* BiCrO3 in R3c: r2SCAN+U shortest Cr–O distance 1.98 Å, shortest Bi–O distance 2.34 Å
* WSe₆AtCl₆ in P1̄: r2SCAN+rVV10 atomic volume 27.8 Å³/atom
* C₂₄H₂₄N₄O₄Si in P1̄: r2SCAN+rVV10 elastic constant C11 17.6 GPa, elastic constant C12 5.5 GPa, elastic constant C13 9.5 GPa, elastic constant C22 23.6 GPa, elastic constant C23 12.4 GPa, elastic constant C33 23.2 GPa
* CaLa₂HfO₆ in R3: SevenNet-l3i5 (machine-learned potential) incompressibility 104 GPa
* ReRuRhGe in F-43m: DFT-PBEsol enthalpy of formation 0.31 eV atom⁻¹
* Co₂Pt in I4/mmm: DFT-r2SCAN magnetic moment 1.40 Bohr magnetons per atom
* CsAuClF₂ in C2/m: r2SCAN+SOC (remark: doubtful) directionally averaged hole effective mass (harmonic mean) 4.050 m0
* Ga₅P₄Sb in I4̄m2: DFT-PBEsol enthalpy of formation -0.31 eV atom⁻¹
* In2Ga2PAs3 in P3m1, +1.2% uniaxial strain along [0001]: r2SCAN+rVV10+SOC atomic volume 24.8 Å³/atom
* TlBeSbCl₆ in P3: r2SCAN+rVV10 atomic volume 27.4 Å³/atom
* RbKBi₂O₄(100) surface in C2, 13.1 Å slab: DFT-HSE06 calculated bandgap energy 3.10 eV
* CsSnI₃ in Pnma: DFT-HSE06 (remark: it relaxed far from the starting structure) cell length a 8.793 Å, lattice constant b 12.373 Å, c lattice constant 8.828 Å [experimental value: a = 10.35, b = 4.763, c = 17.684 Å (300 K, diffraction, on the paper's own axes)]
* Y₅PS₄ in I4/m: DFT-r2SCAN resistivity–mean free path product along the worst axis 13.6 ×10⁻¹⁶ Ω m²
* KV₃O₈ in P2₁/m, for T = 300 K: DFT-r2SCAN cubic anharmonicity of the forces at classical thermal amplitudes as a percentage of the harmonic term 15, % of heat-carrying phonon scattering from 4ph processes 12, percentage of lattice thermal conductivity from wave-like tunnelling 23
* Rb₃Cu₂HgF₉ in C2: r2SCAN+U size of the spin moment per copper atom with spin-orbit interaction included 0.79 μ_B
* wurtzstannite Cu₂ZnGeS₄, Cl-for-S substitution (ClS) (site 1 of 3), 1 out of 16: r2SCAN+D3(BJ) calculated max. energy gap near EF 0.421 eV, calculated occupied-unoccupied gap 0.372 eV [experimental value: undoped Cu2ZnGeS4 (orthorhombic, Pmn21): band gap = 2.04 eV]
* Tm₂Ni₃B₆ in Cmmm: DFT-r2SCAN mean Bader charge on thulium atoms 1.77 e, mean Bader charge on nickel atoms -0.14 e, mean Bader charge on boron atoms -0.52 e
* Bi2TeO6 in P21/c, F on O's site, site 4e at 0.26 0.78 0.1: r2SCAN with HSE06 band edges ZPL position for hole capture by a center of charge -1 2.80 eV, Franck–Condon relaxation energy on hole trapping by the -1 charge state 1.28 eV, mean phonon energy Eph for capture of a hole by the -1 charge state 49 meV, S (Huang–Rhys, lower bound) for h⁺ capture at q = -1 26.4, classical nonradiative hole-trapping barrier (defect charge -1 before capture) 0.45 eV, Eem (radiative h⁺ capture, initial charge -1) 1.52 eV
* I-42d CdSnP2(110) on F-43m GaAs(110): r2SCAN+rVV10 separation work 1.67 J/m2, shortest interatomic distance across the interface 2.32 Å, interfacial dipole 0.00 eV
* rutile GeO₂ in P4₂/mnm, +2% uniaxial strain parallel to [001]: DFT-r2SCAN cell length a 4.385 Å, c lattice constant 2.936 Å, crystallographic density Dx 6.155 g/cm3, average nearest-neighbour interatomic distance 1.895 Å, smallest first-neighbour distance of oxygen 1.895 Å, distance from O to its farthest first-shell neighbor 1.899 Å [experimental value: unstrained GeO2 (tetragonal, P42/mnm): a = 4.4, c = 2.9 Å, density = 6.239 g/cm³ (298 K)]
* ScAlCO in P6₃mc: full matrix elements in PBEsol, on HSE06's bands full-matrix-element electron mobility 98 cm2/V·s
* Mo6IrPt in Pm-3: DFT-PBEsol speed of sound (longitudinal, polycrystalline) 5.720 km/s, speed of sound (shear waves, polycrystal) 2.758 km/s, elastic Debye temperature θD 373.3 K
* Pd₆SnBi in P4/mmm: DFT-r2SCAN modulus of rigidity (G) 46.5 GPa, modulus of elasticity 127 GPa, Poisson's ratio σ 0.36, crystallographic density Dx 12.1 g/cm3, hydrostatic bulk modulus 151 GPa, universal elastic anisotropy index 0.16
* C₁₄H₂₄Sn₂ in C2/m: HSE06+BSE Eb^exc of the direct-exciton ground state 2.403 eV, energy of the lowest optically active exciton 4.876 eV, refractive index n at 589 nm with electron-hole interaction 1.748
* Na14LiBa14N6 in Fm-3m: DFT-r2SCAN modulus of rigidity (G) 4.1 GPa, modulus of elasticity 10.4 GPa, Poisson's ratio σ 0.27, crystallographic density Dx 2.70 g/cm3, hydrostatic bulk modulus 7.4 GPa, universal elastic anisotropy index 0.22
* larnite (Ca₂SiO₄), Al-for-Si substitution (AlSi): r2SCAN with HSE06 band edges (-1/0) CTL above the VBM 1.46 eV, (-1/0) CTL below the CBM 5.19 eV
* Y2P in R-3m: r2SCAN+rVV10 L* value 60, a* value 7, b* value -7, colour coordinate C* (CIELAB) 10
* CIF₃ in Cmce: r2SCAN+rVV10 calculated spin-orbit-corrected direct band-gap energy 3.67 eV
* Ba8Rh3Au2 in C2/m: DFT-r2SCAN Fermi-level density of states 0.54 per eV per atom
* CsAgPbF₆ in P312: optB88-vdW electron effective mass 1.03 m0
* Mn₂Fe₅ in P1̄: DFT-r2SCAN d ln M/d ln V 0.78, hydrostatic bulk modulus 121 GPa
* ReO₃F in P2/c: r2SCAN+rVV10 elastic constant C11 78.5 GPa, elastic constant C12 12.4 GPa, elastic constant C13 11.6 GPa, elastic constant C22 31.4 GPa, elastic constant C23 9.1 GPa, elastic constant C33 31.2 GPa